DFT results

According to rigid-ion Morse (force field), Mg3ZnO4 (Pm-3m, No. 221) has a mean atomic volume of 9.4 Å^3/atom. At the GW (G0W0@PBE) level, WZ GaAs shows a calculated min. direct gap of 0.947 eV. In experiments on GaAs (F-43m), the band gap is 1.42 eV (298 K, direct). At the DFT-HSE06 level, NaSnAs (P63mc, No. 186) shows a calculated E_gap of 0.91 eV. When NaSnAs (P63mc) is measured, the band gap is 0.65 eV (powder, diffuse reflectance). At the r2SCAN+rVV10 level, Rb3AuPb2Sn2 (Pmmn, No. 59) shows a mean atomic volume of 39.0 Å^3/atom. At the LDA+SOC level, LaScO3 (P-6m2, No. 187) shows a calculated E_gap of 1.40 eV. Experimentally, LaScO3 (Pnma) has a band gap of 6.0 eV (onset of optical conductivity). According to DFT-PBE, L12 YPt3 has a mean atomic volume of 17.5 Å^3/atom. In the lab, it shows a volume of 16.84 Å³/atom (diffraction). According to r2SCAN+rVV10, the (11-20) surface of BaInGeH (P3m1) has a specific surface energy of 0.89 J m-2. According to DFT-r2SCAN, MoAl5B3C (P3m1, No. 156) has a rigidity modulus of 93 GPa and a tensile modulus of 227 GPa. At the PBEsol+DMFT at 600 K with a fixed double counting, paramagnetic level, MnPdGa4 (P42/mmc, No. 131) (double counting: fixed, kelvin: 600) shows a gap in the paramagnetic DMFT spectral function of 0.0 eV, a DMFT mass renormalization of 1.7, a DMFT-calculated electronic heat capacity coefficient per f.u. of 13.1 mJ/(mol K²), a largest dynamically screened local magnetic moment along a single axis in the paramagnetic phase (DMFT) of 0.9 μB and a maximum DMFT instantaneous local moment √⟨m_z²⟩ of 2.16 μB. According to the Bethe-Salpeter equation (on r2SCAN's bands), K2Sb2B2O7 (P-3m1, No. 164) (gap: G0W0) has a Bethe-Salpeter binding energy E_b of the first singlet exciton of 0.801 eV, an energy of the first bright exciton relative to the lowest singlet exciton of 25 meV, a total oscillator strength f_tot of the first bright exciton of 6.57 per nm³, an oscillator strength f of the lowest-energy bright exciton, maximized over light polarization of 9.9 per nm³ and an energy of the lowest singlet exciton relative to the lowest triplet of 495.3 meV. At the DFT-r2SCAN level, MgZr4Nb5 (P4/mmm, No. 123) shows a density of 6.90 g/cm^3, an energy of cohesion of 5.62 eV atom⁻¹ and an electronic density of states at the Fermi level N(E_F) of 1.33 per eV per atom. At the DFT-r2SCAN level, Gd3SnB (Pm-3m, No. 221) shows a calculated E_gap of 0.00 eV. At the DFT-r2SCAN level, TlAuO2 (Cmcm, No. 63) shows an electron density-of-states effective mass of 0.63 mₑ, a smallest principal value of the conduction-band effective mass tensor of 0.30 mₑ, a maximum directional electron effective mass of 1.40 mₑ, an energy separation to the next conduction band at the CBM of 1.56 eV, a hole DOS mass of 4.70 mₑ and an effective hole mass m_h* along the direction of smallest mass of 2.57 mₑ. At the DFT-PBEsol level, Y2ScAlN4 (R-3m, No. 166) shows a C33 of 396.7 GPa, a C44 of 120.2 GPa, a Poisson's ratio from the Hill-averaged bulk and shear moduli of 0.250, a v_L (polycrystal) of 8.094 km s⁻¹, a shear sound speed (polycrystalline) of 4.674 km s⁻¹ and a Θ_D (elastic) of 674.6 K. At the PBE0 level, GaAl3N4 (P3m1, No. 156) shows a calculated min. direct gap of 5.431 eV. As measured, Al0.75Ga0.25N (alloy, wurtzite, P63mc) has a band gap of 5.25 eV (film, 300 K, deep-UV photoluminescence). According to DFT-PBE, K2Li3InS4 (P42/mcm, No. 132) has a density of 2.47 g/cm^3 and an energy of cohesion of 3.29 eV atom⁻¹. At the DFT-r2SCAN level, NaFeCoAs2 (P4/nmm, No. 129) shows a net magnetization of 0.07 μB per atom. At the DFT-r2SCAN level, KBiFeOsO6 (R3, No. 146) shows a largest local moment of 3.70 μB and a magnetisation μ_0M of 0.00 T. According to r2SCAN+U, FeB2O3F2 (C2, No. 5) has a net magnetization of 0.00 μB per atom. At the r2SCAN+U+V (U and V by linear response) level, Li3Fe5S8 (P-4) (element: Fe) shows a maximum atomic moment m_max within r²SCAN+U+V of 3.78 μB. At the r2SCAN+rVV10 level, La2Ni2Se (R-3m, No. 166) shows a largest local moment of 0.29 μB, a magnetisation μ_0M of 0.04 T, an absolute DOS spin polarization at E_F of 48 % and a ferromagnetic stabilization energy relative to the lowest competing magnetic order of 0.0 meV per magnetic atom. According to DFT-HSE06, TlAs4O6Br (P6/mmm) has a calculated minimum direct energy gap of 4.58 eV. According to DFT-PBE, ScIn3O6 (R3, No. 146) has a mean atomic volume of 12.9 Å^3/atom. According to DFT-PBEsol, CoW2 (Fm-3m, No. 225) has a mean atomic volume of 15.5 Å^3/atom.